| Compound | Symmetry | Case | Theory | V/N [Å³/atom] | observed |
|---|---|---|---|---|---|
| Fe2Co4PdPt8Al | P4/mmm | - | DFT-r2SCAN | 13.8 | - |
| Lu₂ScCuO₆ | P-1 | - | DFT-PBEsol | 11.7 | - |
| Rb₂N₂F | C2/m | - | DFT-PBEsol | 21.1 | - |
| LiCa₂RuO₆ | I4/m | uniaxially strained by -0.8% along [110] | PET-OMat-S (machine-learned potential) | 11.3 | - |
| TiNiZnIn | F-43m | - | optB88-vdW | 15.4 | - |
| Y₂SnAt₂ | R-3m | - | r2SCAN+rVV10 | 36.5 | - |
| Al₄TiGeO₁₀ | Amm2 | - | MACE-MPA-0 (machine-learned potential) | 10.3 | - |
| α-GeSe | Pnma | - | r2SCAN+rVV10 | 23.6 | volume 22.57 Å³/atom (diffraction) |